crystal & symmetry & case & method & longitudinal speed of sound in a polycrystal [km/s] & transverse speed of sound in a polycrystal [km/s] & elastic Debye temperature [K] & observed \\
\hline
CaO (quicklime) & - & - & LDA & 8.294 & 4.941 & 691.4 & longitudinal speed of sound = 7.945 km/s (lime, polycrystal, 298 K, 98% dense, ultrasonic interferometry), transverse speed of sound = 4.812 km/s (lime, polycrystal, 298 K, 98% dense, ultrasonic interferometry), Debye temperature = 673 K (rock salt, single crystal, 298 K, from elastic constants, Hill average from single-crystal constants) \\
TiV2B6 & R-3m & - & LDA & 11.38 & 7.285 & 1205 & - \\
beta-Li3N & P63/mmc & -1.5% uniaxial strain along [1-100] & PBEsol & 8.891 & 5.345 & 867.4 & unstrained Li3N (alpha, hexagonal, P6/mmm): Debye temperature = 670 K (single crystal, calorimetric, heat-pulse relaxation calorimetry) \\
KTaSe$_3$ & Pm$\bar{3}$m, No. 221 & - & PET-MAD-S 1.6 (machine-learned potential) & 4.556 & 2.495 & 278.8 & - \\
ZnO & F-43m & -3% biaxial strain in the (111) plane & PBEsol & 5.983 & 2.428 & 363.8 & unstrained ZnO (P63mc): Debye temperature = 416 K; unstrained ZnO (hexagonal, point group 6mm, P63mc): longitudinal speed of sound = 6400 m/s (single crystal, extensional mode); unstrained ZnO (wurtzite, P63mc): transverse speed of sound = 2945 m/s, or 2.945 km/s \\
AlN (aluminum nitride) & - & +1.5% (0001) biaxial strain & PBEsol & 10.34 & 6.059 & 907.8 & unstrained AlN (P63mc): longitudinal speed of sound = 10400 m/s (single crystal, thickness extensional mode), transverse speed of sound = 6.27 km/s (typical polycrystalline ceramic, density 3.23 g/cm3); unstrained AlN (hexagonal, P63mc): Debye temperature = 903 K (from elastic constants, from single-crystal elastic constants) \\
Al$_2$PN & P$\bar{4}$m2, No. 115 & - & PBEsol & 8.563 & 4.632 & 627.5 & - \\
half-Heusler LiInGe & - & - & PET-OMAD-S (machine-learned potential) & 4.097 & 2.445 & 293.2 & - \\